Computed values

[DFT-LDA] Heusler Co2FeGe (space group Fm-3m, no. 225): mean Fermi velocity ⟨vF⟩ = 1.951 10⁵ m/s, spin polarization near EF = -71.03 %, largest on-site spin moment = 2.625 μB
[WC] mercury(II) telluride (space group P6_3/mmc, no. 194), at 0.5 GPa (remark: doubtful): mean Fermi velocity ⟨vF⟩ = 3.495 10⁵ m/s
[WC] Sn2Ag (space group R-3m, no. 166) (remark: doubtful): mean Fermi velocity ⟨vF⟩ = 10.02 10⁵ m/s
[LDA (VWN)] neptunium monosulfide (space group Fm-3m, no. 225): mean Fermi velocity ⟨vF⟩ = 1.054 10⁵ m/s, spin polarization near EF = 79.14 %, largest on-site spin moment = 3.344 μB; vs expt.: ordered moment = 0.9 μB (for Np, 4.2 K)
[AM05] BaGeSi (space group P-6m2, no. 187) (remark: doubtful): mean Fermi velocity ⟨vF⟩ = 4.982 10⁵ m/s
[LDA (VWN)] Pd3Ru (space group Pm-3m, no. 221) (remark: doubtful): mean Fermi velocity ⟨vF⟩ = 3.236 10⁵ m/s
[r2SCAN meta-GGA] face-centered cubic platinum, +2.25% biaxial strain in the (111) plane, other dimensions held: mean Fermi velocity ⟨vF⟩ = 4.086 10⁵ m/s, Drude plasma energy ħω_p averaged over directions = 8.504 eV, Drude ħω_p (ab-plane component) = 8.352 eV, intraband plasma energy for polarisation parallel to the c axis = 8.799 eV, ρ × λ (directional average) = 3.772 10⁻¹⁶ Ω m², basal-plane resistivity scaling figure of merit (ρ0λ) = 3.986 10⁻¹⁶ Ω m²; vs expt.: unstrained Pt (Fm-3m): plasma energy = 5.15 eV (Drude fit by eye to infrared optical constants), plasma energy = 5.1 eV
[r2SCAN meta-GGA] InGa2Zr (space group P4/mmm, no. 123) (remark: doubtful): mean Fermi velocity ⟨vF⟩ = 6.983 10⁵ m/s
[HSE12s] SnTi3 (space group Pm-3m, no. 221), +1.6% biaxial strain in the (001) plane, other dimensions held: mean Fermi velocity ⟨vF⟩ = 2.299 10⁵ m/s, energy relative to the unstrained structure = 7.617 meV atom⁻¹, mean in-plane stress (negative in compression) = 4.031 GPa
[HSE06 hybrid DFT] SrMgCuGa (space group R3m) (remark: doubtful): mean Fermi velocity ⟨vF⟩ = 5.824 10⁵ m/s
[r2SCAN meta-GGA] Sc2InS (space group R3m) (remark: doubtful): mean Fermi velocity ⟨vF⟩ = 3.727 10⁵ m/s